Task: give the experimental result for NaIO4 (H0_4 type, I41/a, Z = 4).
Answer: unit cell volume 340 Å³

Q: What unit cell volume has been measured for ZnMn2O4 (hetaerolite, I41/amd, 28 atoms per cell)?
A: 302 Å³.

Q: What unit cell volume has been measured for LuP3O9 (I-43d, 208 atoms per cell, 296 K, diffraction)?
A: 3170 Å³.

Task: give the experimental result for Yb11Ge10 (I4/mmm, Z = 4, diffraction).
Answer: unit cell volume 1900 Å³

Task: give the experimental result for UCo5 (R-3m, hexagonal axes, Z = 9, diffraction).
Answer: unit cell volume 719 Å³

Task: give the experimental result for LiBH6N (P212121, 72 atoms per cell, 298 K, diffraction).
Answer: unit cell volume 632 Å³

Q: What unit cell volume has been measured for Rb2CdCl4 (I4/mmm, Z = 2, single crystal, 295 K, single-crystal X-ray diffraction)?
A: 435 Å³.

Task: give the experimental result for VH14C4N2Cl2O (C2/c, 96 atoms per cell, 180 K, diffraction).
Answer: unit cell volume 982 Å³

Q: What unit cell volume has been measured for PuSb (NaCl type, Fm-3m, 8 atoms per cell)?
A: 243 Å³.

Q: What unit cell volume has been measured for PtPb4 (P4/nbm, Z = 2, X-ray diffraction)?
A: 269 Å³.

Q: What unit cell volume has been measured for TiCo3 (Pm-3m, Z = 1, diffraction)?
A: 47 Å³.

Q: What unit cell volume has been measured for CaMg(CO3)2 (dolomite, R-3, hexagonal axes, Z = 3, approximate value)?
A: 323 Å³.

Q: What unit cell volume has been measured for Sm3Sb5O12 (I-43m, Z = 4, diffraction)?
A: 1340 Å³.

Task: give the experimental result for CaZn2 (Imma, 12 atoms per cell).
Answer: unit cell volume 258 Å³

Task: give the experimental result for In2TeO6 (hexagonal, P321, 27 atoms per cell).
Answer: unit cell volume 328 Å³

Q: What unit cell volume has been measured for Ba3ZnTa2O9 (perovskite, hexagonal cell, P-3m1, Z = 1, ceramic, sintered 1350 C, 120 h)?
A: 206 Å³.

Q: What unit cell volume has been measured for Sn2Ir (Fm-3m, 12 atoms per cell, diffraction)?
A: 255 Å³.

Task: give the experimental result for GdFe2 (MgCu2 type, Fd-3m, Z = 8, X-ray diffraction).
Answer: unit cell volume 403 Å³

Task: give the experimental result for Rb3NdB6O12 (R32, hexagonal axes, 330 atoms per cell, 300 K, diffraction).
Answer: unit cell volume 4940 Å³

Task: give the experimental result for NaNiF3 (Pnma, 20 atoms per cell, 293 K, diffraction).
Answer: unit cell volume 228 Å³

Task: give the experimental result for BiRh (B8_1 (NiAs type), P63/mmc, 4 atoms per cell).
Answer: unit cell volume 82 Å³

Task: give the experimental result for Mn5Ge3 (hexagonal, P63/mcm, 16 atoms per cell).
Answer: unit cell volume 226 Å³

Q: What unit cell volume has been measured for PbSe (NaCl type, Fm-3m, Z = 4)?
A: 230 Å³.

Q: What unit cell volume has been measured for SnTe (Fm-3m, 8 atoms per cell, powder XRD at room temperature)?
A: 252 Å³.